DFT results

HfZrGa2Sn4 (space group Cmmm), (1+1) SL
functional: DFT-PBEsol
remark: doubtful: differences from other cells or methods may come from unequal k-meshes, smearings or other settings
mean density of states in a window of roughly ±0.4 eV centred on EF: 0.587 states/eV per atom

Ta3Mo5 (space group P4/mmm), W_Mo center (next to 2 Mo and 6 Ta), 1 in every 20 substituted
functional: DFT-PBEsol
mean density of states in a window of roughly ±0.4 eV centred on EF: 0.568 states/eV per atom

TiNb2Al9 (space group Fmmm), at a pressure of 7.5 GPa
functional: DFT (r2SCAN)
mean density of states in a window of roughly ±0.4 eV centred on EF: 0.257 states/eV per atom

Sn2Pt3S3Se7 (space group P3m1)
functional: r2SCAN+rVV10
mean density of states in a window of roughly ±0.4 eV centred on EF: 0.150 states/eV per atom

Au4Ag3In3Sn2 (space group R3m)
functional: DFT (LDA)
mean density of states in a window of roughly ±0.4 eV centred on EF: 0.343 states/eV per atom

GeW4Se10 (space group P-3m1), on the lattice of HfW4Se10
functional: MGGAC
mean density of states in a window of roughly ±0.4 eV centred on EF: 0.408 states/eV per atom

Sr2ZnAl3 (space group Cm), Ca_Sr center (site 2 of 2), 1 in every 8 substituted
functional: DFT (r2SCAN)
mean density of states in a window of roughly ±0.4 eV centred on EF: 0.402 states/eV per atom

Hf2Nb2S7Te (space group Cm)
functional: DFT (LDA)
mean density of states in a window of roughly ±0.4 eV centred on EF: 0.474 states/eV per atom

Lu2NiIrAl4 (space group C2/m), (2+2) SL
functional: DFT (r2SCAN)
mean density of states in a window of roughly ±0.4 eV centred on EF: 0.453 states/eV per atom

CrAu6In (space group P4/mmm), spins alternating (110) planes
functional: DFT-PBEsol
mean density of states in a window of roughly ±0.4 eV centred on EF: 0.410 states/eV per atom
maximum local spin moment: 3.628 μ_B
E − E(FM start): -0.26 meV per Cr atom

MgTiZrPd (space group Cmm2)
functional: r2SCAN+SOC
mean density of states in a window of roughly ±0.4 eV centred on EF: 0.650 states/eV per atom

CrMoB3 (space group Amm2), (1+1) SL
functional: MS-B86bl
mean density of states in a window of roughly ±0.4 eV centred on EF: 0.445 states/eV per atom
spin polarization near EF: 22.16 %
maximum local spin moment: 1.793 μ_B

TiNbSi4 (space group C2/m), under biaxial strain of +3% in the (001) plane
functional: DFT (r2SCAN)
mean density of states in a window of roughly ±0.4 eV centred on EF: 0.416 states/eV per atom
strain energy: 19.07 meV/atom
average in-plane normal stress (+ tensile, − compressive): 6.925 GPa

Mo2CSi (space group P-6m2), neutral V_Si center, supercell of 36 atoms
functional: TASK
mean density of states in a window of roughly ±0.4 eV centred on EF: 0.503 states/eV per atom

VMo3Se7Te (space group P3m1)
functional: DFT (LDA)
mean density of states in a window of roughly ±0.4 eV centred on EF: 0.293 states/eV per atom

NiAl2O4 (space group I41/amd), Hf substituting for Ni, 1 in 4
functional: HISS
remark: doubtful: the cell isn't fully relaxed
mean density of states in a window of roughly ±0.4 eV centred on EF: 0.000 states/eV per atom
total spin moment per cell: 4 μ_B
maximum local spin moment: 1.725 μ_B

Co3Ag2 (space group P3m1), Ni_Co center (site 5 of 6), 16.7% Ni doping
functional: hybrid DFT (HSE06)
remark: doubtful: the run may have ended in a false, metastable or unconverged electronic or spin state
mean density of states in a window of roughly ±0.4 eV centred on EF: 0.272 states/eV per atom
spin polarization near EF: -19.93 %

Sc2BiSe (space group R3m), neutral V_Se center, supercell of 28 atoms
functional: vdW-DF3-opt2
mean density of states in a window of roughly ±0.4 eV centred on EF: 0.682 states/eV per atom

Zn3Ga5 (space group R-3m), neutral V_Ga center (next to 2 Ga and 4 Zn), supercell of 32 atoms
functional: DFT-PBEsol
mean density of states in a window of roughly ±0.4 eV centred on EF: 0.353 states/eV per atom

Mn2IrO4 (space group Cmmm)
functional: AM05
mean density of states in a window of roughly ±0.4 eV centred on EF: 0.331 states/eV per atom
spin polarization near EF: 61.39 %
maximum local spin moment: 4.058 μ_B

CrN (space group I4/mmm), -1% biaxial strain in the (110) plane
functional: DFT (r2SCAN)
mean density of states in a window of roughly ±0.4 eV centred on EF: 0.152 states/eV per atom
maximum local spin moment: 2.631 μ_B
strain energy: 4.362 meV/atom
average in-plane normal stress (+ tensile, − compressive): -7.566 GPa
measured: unstrained CrN (orthorhombic antiferromagnetic, Pnma): ordered moment = 2.36 μB (for Cr, neutron diffraction)

Ag2B (space group Immm), at 4 GPa
functional: DFT-PBEsol
mean density of states in a window of roughly ±0.4 eV centred on EF: 0.408 states/eV per atom

TiVAl2 (space group P4/mmm)
functional: hybrid DFT (HSE06)
mean density of states in a window of roughly ±0.4 eV centred on EF: 0.452 states/eV per atom

In6S2Te7 (space group C2/m)
functional: DFT (r2SCAN)
mean density of states in a window of roughly ±0.4 eV centred on EF: 0.316 states/eV per atom

TaNb2Ni2Al7 (space group Cm)
functional: vdW-DF3-opt1
mean density of states in a window of roughly ±0.4 eV centred on EF: 0.607 states/eV per atom

L10 PtMn
functional: DFT (r2SCAN)
remark: not the ground state
mean density of states in a window of roughly ±0.4 eV centred on EF: 0.251 states/eV per atom
spin polarization near EF: -0.47 %
maximum local spin moment: 4.175 μ_B
measured: ordered moment = 4.3 μB (tetragonal, for Mn, 290 K)

KRbF4 (space group Cmmm)
functional: DFT (r2SCAN)
remark: doubtful: the average over energy may be far from the value at the Fermi level itself, and can even change the other way
mean density of states in a window of roughly ±0.4 eV centred on EF: 0.879 states/eV per atom

Cu4Sn3Pb5 (space group P-43m)
functional: DFT (r2SCAN)
remark: doubtful
mean density of states in a window of roughly ±0.4 eV centred on EF: 0.561 states/eV per atom
CuSn2–CuPb2 mixing energy (Fm-3m endmembers as reference): 14.44 meV/atom

Zr3TiSeTe7 (space group P3m1), neutral Se_Te center (site 7 of 7), supercell of 36 atoms
functional: HSE06+D3(BJ)
mean density of states in a window of roughly ±0.4 eV centred on EF: 0.266 states/eV per atom

Ti4CoS8 (space group C2/m)
functional: DFT-PBEsol
mean density of states in a window of roughly ±0.4 eV centred on EF: 0.438 states/eV per atom
spin polarization near EF: -4.22 %
maximum local spin moment: 0.574 μ_B

α-Sn, Li_Sn center, 1 in every 32 substituted
functional: DFT-PBEsol
mean density of states in a window of roughly ±0.4 eV centred on EF: 0.291 states/eV per atom

RuB2 (space group Pmmn), Sb_Ru center, 25% Sb doping
functional: DFT (LDA)
mean density of states in a window of roughly ±0.4 eV centred on EF: 0.347 states/eV per atom